DFT-r2SCAN gives SrCu$_5$P$_2$ (Immm) an unscreened plasma energy of the conduction electrons of 4.56 eV, a minimum principal-axis bare plasma energy ħω_p,min of 4.31 eV, a lowest bulk plasmon energy of 15.45 eV, an absorptance averaged over the solar spectrum in the opaque limit of 51 %, a daylight transmittance of a 10 nm film of 48 % and a width of the energy range where the principal components of Re ε differ in sign of 0.00 eV.
DFT-r2SCAN gives Hf$_2$Nb$_4$Al$_3$C$_3$ (C2/c) an electric field gradient V$_{zz}$ at Hf of 8.60 ×10²¹ V/m², an EFG asymmetry parameter η at the Hf site of 0.25, a magnitude of the Hf quadrupole coupling constant of 701 MHz and a highest ν$_{NQR}$(Hf) of 149 MHz.
Experimentally, unstrained TiAu (Pm-3m) has a volume of 17.23 Å³/atom (diffraction). DFT (LDA) gives B11 TiAu (under biaxial strain of +2% in the (001) plane) a mean atomic volume of 16.3 Å^3/atom.
DSH gives Ca$_2$Y$_4$SO$_7$ (R3m) a calculated smallest direct gap of 6.033 eV.